Computed values

Task: estimate the DFT (r2SCAN) result for ScFe<sub>12</sub> [I4/mmm].
Answer: E<sub>f</sub> 0.02 eV per atom

Q: What does hybrid DFT (HSE06) give for Cs2AgAuCl6 [I4/mmm]?
A: The E<sub>f</sub> is -1.18 eV per atom.

Task: estimate the DFT (r2SCAN) result for LiAuSn [P63/mmc].
Answer: E<sub>f</sub> -0.42 eV per atom

Q: What does r2SCAN+rVV10 give for RbTlSe2 [I-42d]?
A: The E<sub>f</sub> is -0.76 eV per atom.

Task: estimate the DFT-PBEsol result for BaSrAl<sub>8</sub> [Cmmm].
Answer: E<sub>f</sub> -0.23 eV per atom

Task: estimate the PET-MAD-S 1.6 (machine-learned potential) result for Li<sub>2</sub>MgPb [P6<sub>3</sub>/mmc].
Answer: E<sub>f</sub> -0.31 eV per atom

Q: What does DFT (r2SCAN) give for rocksalt zinc monoselenide?
A: The E<sub>f</sub> is -0.53 eV per atom.
Experiment gives ZnSe (F-43m) a formation enthalpy of -170 kJ/mol (at room temperature, by oxide-melt solution calorimetry).

Task: estimate the DFT (r2SCAN) result for Ba2MnS3 [C2221].
Answer: E<sub>f</sub> -2.00 eV per atom

Q: What does PW91 give for ZrHfC<sub>2</sub> [P-6m2]?
A: The E<sub>f</sub> is -0.80 eV per atom.

Task: estimate the r2SCAN+rVV10 result for Sr<sub>2</sub>SnSe<sub>3</sub> [P-3m1].
Answer: E<sub>f</sub> -1.70 eV per atom

Q: What does r2SCAN+rVV10 give for Mg<sub>3</sub>TeS<sub>2</sub> [Cc]?
A: The E<sub>f</sub> is -1.41 eV per atom.

Q: What does r2SCAN+rVV10 give for NaBe2(BO3)F2 [Cc]?
A: The E<sub>f</sub> is -2.98 eV per atom.